Calculated properties

According to r2SCAN, BCuSSe (I212121, #24) has a mean electronic relative permittivity of 8.353 and a long-wavelength refractive index (mean over directions) of 2.890. According to LDA, cubic BaO3Zr (Pm-3m, #221) (-1% uniaxial strain along [001]) has a mean electronic relative permittivity of 4.921, a long-wavelength refractive index (mean over directions) of 2.219 and a birefringence (extraordinary less ordinary index) of 0.004. In experiments on unstrained BaO3Zr (Pm-3m), the electronic permittivity is 4. According to PBEsol, F3Lu (Pm-3m, #221) (started as R-3c) has a mean electronic relative permittivity of 2.036, a long-wavelength refractive index (mean over directions) of 1.427 and a birefringence (extraordinary less ordinary index) of 0.000. In experiments on F3Lu (Pnma), the electronic permittivity is 2.367 (along b, 295 K, polarized infrared reflectance) and the refractive index is 1.525 (at 589 nm). At the r²SCAN+D3(BJ) level, Rb2AuCuSe2 (C2/m) (-1% uniaxial strain along [100]) shows a mean electronic relative permittivity of 4.441 and a long-wavelength refractive index (mean over directions) of 2.107. At the PBEsol level, O3SnZn (Pnma, #62) (remark: doubtful) shows a mean electronic relative permittivity of 5.161 and a long-wavelength refractive index (mean over directions) of 2.272. At the LDA level, BaNa2O4Sn (I-42m, #121) shows a mean electronic relative permittivity of 3.552, a long-wavelength refractive index (mean over directions) of 1.885 and a birefringence (extraordinary less ordinary index) of 0.021. At the PBEsol level, kesterite-type Ag2GeS4Zn (on the lattice of Ag2ZnSiS4) (remark: doubtful) shows a mean electronic relative permittivity of 8.026 and a long-wavelength refractive index (mean over directions) of 2.833. According to r²SCAN+D4, AlBiO6Zn2 (R3, #146) (remark: doubtful) has a mean electronic relative permittivity of 5.083 and a long-wavelength refractive index (mean over directions) of 2.255. At the PBEsol level, Sr4ZnCdPb4O2S12 (P-4) (remark: doubtful) shows a mean electronic relative permittivity of 7.074 and a long-wavelength refractive index (mean over directions) of 2.660. At the PBEsol level, I3InLi2 (P-4m2, #115) (at 4 GPa) shows a mean electronic relative permittivity of 5.397, a long-wavelength refractive index (mean over directions) of 2.323 and a birefringence (extraordinary less ordinary index) of -0.161. At the r2SCAN level, CsRbCaI4 (I4mm) shows a mean electronic relative permittivity of 2.914, a long-wavelength refractive index (mean over directions) of 1.707 and a birefringence (extraordinary less ordinary index) of -0.009. At the PBEsol level, MgCdHgTe3 (P-4m2) (remark: doubtful) shows a mean electronic relative permittivity of 9.351, a mean lattice thermal conductivity at 300 K of 1.504 W/(m K), a lattice thermal conductivity across the c axis at 300 K of 1.731 W/(m K), a lattice thermal conductivity along the c axis at 300 K of 1.050 W/(m K), a mean lattice thermal conductivity at 300 K with a single isotope of each element of 1.515 W/(m K) and a long-wavelength refractive index (mean over directions) of 3.058. At the PBEsol level, As4Mg2SiSn (I-4, #82) (remark: doubtful) shows a mean electronic relative permittivity of 11.09 and a long-wavelength refractive index (mean over directions) of 3.329. According to r2SCAN, Au2Rb2SSe3 (Amm2, #38) has a mean electronic relative permittivity of 6.446 and a long-wavelength refractive index (mean over directions) of 2.539. According to LDA, Al2S2Te (I41md) has a mean electronic relative permittivity of 6.178, a long-wavelength refractive index (mean over directions) of 2.486 and a birefringence (extraordinary less ordinary index) of -0.054. At the PBEsol level, BrI5NaRb2Rh (Cm, #8) shows a mean electronic relative permittivity of 4.075 and a long-wavelength refractive index (mean over directions) of 2.019. According to LDA, BaPbBO3Br (P3) (+2.4% biaxial strain in the (0001) plane) has a mean electronic relative permittivity of 3.361, a long-wavelength refractive index (mean over directions) of 1.833 and a birefringence (extraordinary less ordinary index) of -0.043. At the r²SCAN+D3(BJ) level, AuO5PZr (C2/c, #15) shows a mean electronic relative permittivity of 3.970 and a long-wavelength refractive index (mean over directions) of 1.992. According to PBEsol, elpasolite Br6Cs2NaY (+1.6% biaxial strain in the (001) plane) has a mean electronic relative permittivity of 3.127, a long-wavelength refractive index (mean over directions) of 1.768 and a birefringence (extraordinary less ordinary index) of 0.001. At the N12 level, O2Sn (Pbca, #61) (remark: doubtful) shows a mean electronic relative permittivity of 5.434 and a long-wavelength refractive index (mean over directions) of 2.331. As measured, O2Sn (cassiterite, P42/mnm) has a refractive index of 1.9968 (at 589 nm). As measured, O2Sn (rutile, P42/mnm) has an electronic permittivity of 4. At the PBEsol level, CdHg2S6Zn3 (Pmm2, #25) (remark: doubtful) shows a mean electronic relative permittivity of 7.601, a mean lattice thermal conductivity at 300 K of 2.368 W/(m K), a mean lattice thermal conductivity at 300 K with a single isotope of each element of 2.429 W/(m K) and a long-wavelength refractive index (mean over directions) of 2.757. At the LDA level, BiO3Y (R3c, #161) shows a mean electronic relative permittivity of 5.313, a long-wavelength refractive index (mean over directions) of 2.305 and a birefringence (extraordinary less ordinary index) of -0.044. At the PBEsol level, Au4Cs2KRbSe4 (Imm2, #44) (-2% uniaxial strain along [100]) shows a mean electronic relative permittivity of 4.977 and a long-wavelength refractive index (mean over directions) of 2.231. At the PBEsol level, CdMgTe3Zn (Imm2, #44) (remark: doubtful) shows a mean electronic relative permittivity of 7.663 and a long-wavelength refractive index (mean over directions) of 2.768.